r²SCAN predicts that Fe₃ReSi₂ (space group No. 164) has a highest magnetic moment on any atom of 2.75 μ_B, a volume magnetization μ0M of 0.00 T, an unsigned degree of spin polarisation at EF of 0.0 % and an energy of the lowest non-ferromagnetic order relative to the ferromagnetic state of -72.3 meV per magnetic atom.
r²SCAN predicts that WOCl₂ (space group No. 141) has a calculated density of 4.78 g/cc, a formation energy ΔEcp relative to the most competing phases of 128 meV per atom and a cohesive energy (E_coh) of 4.70 eV/atom. In experiments on WOCl2 (monoclinic), the density is 5.92 g/cm³.
r2SCAN+rVV10 predicts that Ac₂CCl₂ (space group No. 166) (remark: or more) has a largest principal effective mass of holes of 50 m₀.
PBEsol gives Mg₂CaSb₂ (space group No. 164) (+1% biaxial strain in the (0001) plane) a cell length a of 4.690 angstrom, a cell length c of 7.410 angstrom, a calculated density of 3.908 g/cc, an average distance from each atom to its closest neighbor of 2.939 angstrom, a shortest Mg–neighbor distance in the first coordination shell of 2.863 angstrom and a distance from Mg to its farthest first-shell neighbor of 2.908 angstrom. In the lab, unstrained Mg2CaSb2 (Al2CaSi2 type, P-3m1) shows a density of 3.95 g/cm³ (direct density measurement). In the lab, unstrained Mg2CaSb2 (P-3m1) shows a = 4.66, c = 7.58 Å (diffraction).
r2SCAN+rVV10 gives Al₂MgTe₄ (space group No. 166) a formation energy ΔEcp relative to the most competing phases of 33 meV per atom.
PET-OMat-S (machine-learned potential) gives rock-salt SrO an atomic volume of 18 Å³ per atom. In the lab, SrO (Fm-3m) shows a volume of 17.19 Å³/atom (298 K, diffraction).
HSE06 predicts that SbOBr (space group P4/nmm) has a calculated bandgap energy of 2.3 eV.
LDA predicts that Bi₂Cd₂Rb (space group No. 164) has a calculated density of 7.26 g/cc and a DOS at the Fermi level of 0.46 per eV per atom.
r2SCAN+U+rVV10 gives MoIBr₂ (space group No. 63) a net magnetization of 0.0 μB per atom.
HSE06+D3 gives NaSnN (space group P63mc) a net magnetization of 0.0 μB per atom.
HSE06 predicts that beta-LiAsSe₂ has a calculated lowest direct bandgap of 1.23 eV. When it is measured, the band gap is 1.06 eV (powder).
HSE06 gives TaCu₃Te₂Se₂ (space group No. 35) a calculated lowest direct bandgap of 2.44 eV.